crystal & space group & case & method & volume per atom [Å^3/atom] & measured \\
\hline
Li3UF6 & Cmcm & - & r²SCAN+U & 10.6 & - \\
As$_{3}$Be$_{4}$Na & R-3m, No. 166 & - & SevenNet-l3i5 (machine-learned potential) & 16.3 & - \\
HfSe$_{4}$Ta & P-3m1, No. 164 & - & r²SCAN+D3(BJ) & 23.5 & - \\
InP$_{2}$Pd$_{7}$Sb$_{2}$ & I4/mmm, No. 139 & - & DFT (r2SCAN) & 18.6 & - \\
Br$_{6}$KNaNp & P-31c, No. 163 & - & r²SCAN+rVV10 & 35.4 & - \\
Hf$_{2}$P$_{3}$Y & P-3m1, No. 164 & - & DFT (r2SCAN) & 19.3 & - \\
AsBiP$_{2}$Sn$_{2}$Zn$_{2}$ & C2, No. 5 & - & DFT-PBEsol & 25.5 & - \\
CsO$_{8}$PmS$_{2}$ & P-3, No. 147 & - & DFT (r2SCAN) & 18.5 & - \\
C$_{10}$H$_{5}$FN$_{2}$ & P-1, No. 2 & - & HSE06+D3(BJ) & 11.2 & volume 11.77 Å³/atom (293 K, diffraction) \\
Cl$_{2}$O$_{2}$U & Pnma, No. 62 & - & DFT (r2SCAN) & 21.6 & volume 20.99 Å³/atom (diffraction) \\
CNTa$_{4}$ & P-3m1, No. 164 & - & DFT (r2SCAN) & 13.6 & - \\
AuFPbSe & P4/nmm, No. 129 & - & vdW-DF3-opt1 & 19.6 & - \\
Rb2Na2SiO4 & Pbca & - & DFT (r2SCAN) & 16.5 & - \\
Ga$_{2}$SSe & P3m1, No. 156 & +1% uniaxial strain along [1-100] & rVV10 & 24.1 & - \\
ferroelectric LiTaO3 & R3c & - & rev-vdW-DF2 & 10.6 & volume 10.57 Å³/atom (293 K, diffraction) \\
Ag$_{2}$HgSSe$_{3}$Sn & Cm, No. 8 & - & PET-OMAD-S+D3(BJ) (machine-learned potential) & 25.3 & - \\